We ran LDA on a 2D form of monoclinic LiSO₃F (C2/m) (thickness of 2 layers) and found that its calculated direct band gap is 6.091 eV.

When Ba2LaC10O3 (P21/c) is calculated with r2SCAN, the equilibrium crystal shape (ECS) elongation is 1.13, the particle flatness (Wulff model) is 6.48, the Wulff area ratio A_{hkl}/A_total for the dominant form is 69 %, the ⟨γ⟩_Wulff is 0.64 J m⁻², the formation energy E_f of 5 nm NPs is -0.997 eV atom⁻¹ and the sphericity Ψ of the equilibrium particle shape is 0.54.

We ran r2SCAN on cubic AlNa₃H₆ and found that its dNN(Al–H) is 1.74 Å and its dNN(Na–H) is 2.11 Å.

When hexagonal Ta₄Pt₂N₃ (P6₃/mmc) is calculated with PBEsol, the E_f is -1.0 eV atom⁻¹.

We ran HSE06 on orthorhombic Hg₃CdRh₂ (Cmmm) (uniaxial strain ∥ [010]: +3%) and found that its calculated Eg is 0.0 eV.

When monoclinic FeVTa₄ (C2/m) is calculated with PBEsol+DMFT, the highest long-lived on-site d-electron moment in the paramagnetic (PM) phase is 0.333 μB, the instantaneous d-shell moment (maximum over sites) is 1.831 μB and the quasiparticle mass enhancement is 1.218.

When monoclinic MnSb₂S₄ (C2/m) is calculated with r2SCAN+rVV10, the B/G is 2.52, the compressional wave velocity is 3.22 km/s, the transverse sound velocity is 1.64 km/s, the average elastic wave velocity vm is 1.84 km/s, the Debye temperature is 191 K and the lower limit of lattice thermal conductivity is 0.44 W m-1 K-1.

We ran OFR2 on YHfAl (P4/nmm) and found that its V/N is 24 Å^3/atom.

When magnesium incorporated on the gallium sublattice in rhombohedral Ga₄HgSb₄Te (R3m) (at (0, 0, 0.2), Wyckoff 3a) is calculated with HSE06, the acceptor ionization energy (0/-) is 0.02 eV and the E_CBM - E(0/-) is 0.55 eV.

When monoclinic Mg₂Ba₂P₃ (C2/m) is calculated with r2SCAN+rVV10, the average frequency weighted by the Ba partial VDOS is 87 cm-1, the average frequency weighted by the Mg partial VDOS is 238 cm-1 and the average frequency weighted by the P partial VDOS is 224 cm-1.

When trigonal Al₂GaBAs₄ (P3m1) (lattice fixed to that of GaAl₂BP₄) is calculated with HSE06, the calculated Eg is 1.0 eV.

When tetragonal Al₂Pd₉Nb (P4/mmm) is calculated with r2SCAN, the resistivity × MFP, worst axis is 29.2 ×10⁻¹⁶ Ω m².

When monoclinic Ti₆CoN₃ (P2₁/m) is calculated with r2SCAN, the electronic density of states at the Fermi level N(EF) is 0.49 per eV per atom.

We ran r2SCAN+rVV10 on rhombohedral SrKBr₃ (R-3) and found that its calculated Eg is 5.2 eV.

We ran PBEsol on tetragonal Au₈FeMnSc₂ (I4/mmm) and found that its minimum optical phonon frequency ω_min at the Γ point (imaginary modes negative) is 39.29 cm-1.

We ran r2SCAN+rVV10 on orthorhombic Ag₂CaSiSe₄ (I222) and found that its shear modulus G is 12 GPa and its Young's modulus E is 34 GPa.

When monoclinic GaAl₂Cu₃Se₆ (C2) is calculated with r2SCAN+D3(BJ) (remark: doubtful: the cells may differ in a second way, such as a distortion that only some of them made, so their differences needn't come from the stated change), the hole conductivity effective mass (directional harmonic mean) is 0.518 m0.

We ran r2SCAN on monoclinic MgLa₃C₄ (C2/m) and found that its absorption cross section per unit volume of a small sphere in water from 400 to 700 nm is 25 μm²/μm³ and its absorption cross section per unit volume of a small sphere in water from 700 to 1350 nm is 10 μm²/μm³.

We ran r2SCAN+rVV10 with HSE06 band edges on NaAlF₄ (010) [Cmcm] grown on YF₃ (010) [Pnma] and found that its valence band offset of NaAlF₄ with respect to YF₃ is 0.309 eV and its conduction band offset of NaAlF₄ with respect to YF₃ is -0.712 eV.

We ran r2SCAN on W2Mn3Si (P63/mmc) and found that its electronic density of states at the Fermi level N(EF) is 0.45 per eV per atom.

We ran HISS on 2H-MoTe2 (P63/mmc) (-0.75% biaxial strain in the (11-20) plane) and found that its calculated Eg is 1.2 eV. Experimentally, MoTe2 (P63/mmc) has a band gap of 0.85 eV (ionic gate spectroscopy).

When tetragonal PdKCl₂F (P4/mmm) is calculated with r2SCAN, the in-plane (ab) hole effective mass is 0.50 m0 and the hole effective mass along c is 0.41 m0.

We ran r2SCAN+U and HSE06 on orthorhombic GeV₂O₄F₂ (Pnma) and found that its frequency of the highest polar LO mode is 854 cm-1.

When orthorhombic MoYB₄ (Pbam) is calculated with r2SCAN, the incompressibility is 221 GPa.